Computed values

| crystal | symmetry | case | measured | theory | remark | result |
|---|---|---|---|---|---|---|
| F-43m CuI(100) on I-42d CuAlTe2(001), fit 3 | - | - | - | r2SCAN+rVV10 | - | work of separation per unit interface area 1.20 J/m^2; closest approach of atoms across the junction 2.51 Å; interface dipole energy 0.15 eV |
| C5H7N3O3 | P2_1/c, No. 14 | - | - | r2SCAN+rVV10 | - | energy above hull (E_hull) 405 meV atom⁻¹; atomization energy per atom 4.52 eV atom⁻¹; D_calc 1.63 g/cm^3 |
| C8H6BrNS2 | P2_1, No. 4 | - | volume = 12.39 Å³/atom (100 K, diffraction) | r2SCAN+rVV10 | - | average volume per atom 12.1 Å3/atom |
| Ba3In4Ge2 | C2/m | (010) surface, 4.8 Å film | - | HSE | - | theoretical band gap Eg 0.00 eV |
| Pb3ZrTi2O9 | Pmm2, No. 25 | - | - | r2SCAN with HSE06 band edges | only lower bounds | p-type limit of EF − EV 0.72 eV; n-type doping limit (E_CBM − EF) 0.98 eV |
| Pd2MnIn | P4/mmm | - | - | r²SCAN | - | palladium electric field gradient (Vzz) 1.08 ×10²¹ V/m²; quadrupole asymmetry parameter for palladium 0.08; magnitude of the Pd quadrupole coupling constant 17.2 MHz; position of the highest-frequency peak in the palladium NQR spectrum 5.14 MHz; manganese electric field gradient (Vzz) 0.51 ×10²¹ V/m²; quadrupole asymmetry parameter for manganese 0.00 |
| Hf2Ni2Cu2InAl | P-4m2, No. 115 | - | - | r²SCAN | - | density of electronic states at εF 0.39 per eV per atom |
| Cr2RuS5 | P6_3/mmc, No. 194 | - | - | r2SCAN+rVV10 | - | formation enthalpy -0.72 eV atom⁻¹ |
| PdTe2(0001) [P-3m1] grown on CaZn2P2(0001) [P-3m1] | - | - | - | r2SCAN+rVV10 | this method failed a lab check: work of separation | work of separation per unit area 0.67 J/m^2 |
| Al2CS | P-4m2 | S on C's site | - | HSE | further charges may be stable | trap level Et − Ev (+/2+) 1.04 eV; trap depth Ec − Et (+/2+) 0.15 eV; trap level Et − Ev (0/+) 1.15 eV; trap depth Ec − Et (0/+) 0.04 eV |
| chalcopyrite zinc silicon diarsenide | - | As vacancy (VAs) | - | r2SCAN with HSE06 band edges | - | trap level Et − Ev (0/+) 0.53 eV; trap depth Ec − Et (0/+) 1.23 eV; trap level Et − Ev (-/0) 0.57 eV; trap depth Ec − Et (-/0) 1.20 eV; trap level Et − Ev (2-/-) 1.32 eV; trap depth Ec − Et (2-/-) 0.45 eV |
| HfSnO4 | I41md | - | - | r²SCAN | - | C11 436 GPa; C12 21.5 GPa; C13 157 GPa; C33 434 GPa; C44 104 GPa; C66 41.4 GPa |
| crystalline WAlC2 on a-Al2O3, with 2 interfacial O atoms per nm² | - | - | - | r²SCAN | a learned potential made the glass | Φm of the separated electrode 4.700 eV; work of adhesion Wad for rigid separation 2.527 J/m^2 |
| Zn5Se4S | R3m | Li on Zn's site, site 3a at 0 0 0, in the growth that favours it most | - | r2SCAN with HSE06 band edges | - | defect formation energy of the +1 charge state for EF at the valence band edge 1.60 eV; defect formation energy of the 0 charge state for EF at the valence band edge 0.83 eV; defect formation energy of the -1 charge state for EF at the valence band edge 0.94 eV |
| Mg4Pd2Cu | R-3m | - | - | r²SCAN | - | ε1 at 633 nm -17; imaginary dielectric function ε2(633 nm) 7.9 |
| VPd2Au | P4/mmm, No. 123 | - | - | MS1 | - | N(E) within ~0.2 eV of EF 0.873 states/eV per atom; average band velocity magnitude at EF 4.093 10⁵ m/s |
| MoS2 on phosphorene | - | - | - | r2SCAN+rVV10 with HSE06 band edges | - | conduction band offset Ec(MoS2) − Ec(phosphorene) -0.301 eV |
| NaNbTe2 | P63/mmc | - | - | r2SCAN+rVV10 | - | energy above hull (E_hull) 4 meV atom⁻¹; atomization energy per atom 3.99 eV atom⁻¹; D_calc 6.15 g/cm^3; formation energy with SOC -0.758 eV atom⁻¹ |
| ZnSc2Se4 spinel | - | 600 K | - | r²SCAN | - | median heat-carrier MFP 39 nm; median heat-carrier speed 2.3 km/s; median phonon scattering time for heat-carrying modes 15 ps |
| Bi3VO7 | P-1 | - | - | r²SCAN | - | C24 8.4 GPa; C25 -0.9 GPa; C26 -3.1 GPa; C34 4.9 GPa; C35 -5.6 GPa; C36 -2.9 GPa |
| Mn3Rh4O11H | P-6m2, No. 187 | - | - | r²SCAN | - | D_calc 6.52 g/cm^3; E_hull (compound itself excluded from the hull) 35 meV atom⁻¹; atomization energy per atom 4.79 eV atom⁻¹; total DOS at the Fermi energy 0.09 per eV per atom |
| Sr2W2O7 | C2/c, No. 15 | - | - | r2SCAN+U | - | theoretical band gap Eg 0.87 eV |
| A15 triniobium aluminide | Pm-3n, No. 223 | - | - | GGA-PBEsol | - | average volume per atom 17.0 Å3/atom |
| Ta3NbCo2 | Fmm2 | - | - | GGA-PBEsol | - | lowest zone-centre optic mode frequency (negative when imaginary) 102.9 1/cm |
| ZrV2O6 | C2/c, No. 15 | - | - | r2SCAN+U | - | average volume per atom 10.5 Å3/atom |
| Tutton salt Cs2Mn(SO4)2·6H2O | - | - | - | r2SCAN+U | - | magnitude of the Mn quadrupole coupling constant 19.3 MHz; position of the highest-frequency peak in the manganese NQR spectrum 5.37 MHz; sulfur electric field gradient (Vzz) -0.66 ×10²¹ V/m²; quadrupole asymmetry parameter for sulfur 0.85; magnitude of the S quadrupole coupling constant 1.10 MHz; position of the highest-frequency peak in the sulfur NQR spectrum 0.614 MHz |
| Zr5Te8 | C2/m, No. 12 | - | - | r2SCAN+rVV10 | - | C44 30.5 GPa; C55 38.2 GPa; C66 39.0 GPa; C15 -0.6 GPa; C25 -7.0 GPa; C35 4.4 GPa |
| HfRu5Ga4 | P4/mmm, No. 123 | - | - | r²SCAN | - | Drude plasma frequency 5.44 eV; root mean square (RMS) electron velocity on the Fermi surface 4.99 ×10⁵ m/s; ρ·λ 9.72 ×10⁻¹⁶ Ω m²; minimum plasma frequency 3.82 eV; largest principal value of ωp 6.09 eV; figure of merit ρλ along the optimal transport axis 7.92 ×10⁻¹⁶ Ω m² |
| Cs2TlCa2Cl7 | I4/mmm | - | - | r2SCAN shifted to the HSE06 gap with spin–orbit coupling | - | long-wavelength index of refraction 1.69; ε∞ 2.87; real part of the complex refractive index at 589 nm 1.72; birefringence Δn at long wavelengths 0.004; birefringence (λ = 589 nm) 0.004; Vd 36 |
| SrHg(100) [Pm-3m] grown on Pr2O2Te(102) [I4/mmm] | - | - | - | r2SCAN+rVV10 | this method failed a lab check: work of separation | work of separation per unit area 0.70 J/m^2 |
| Tl2ZnPu3O12 | P-1, No. 2 | - | - | r2SCAN+U | - | formation enthalpy -2.02 eV atom⁻¹ |
| Y2NiGe2 | C2/m, No. 12 | - | - | r²SCAN | - | shortest Ni–Ge distance 2.39 Å; shortest Y–Ge distance 2.93 Å |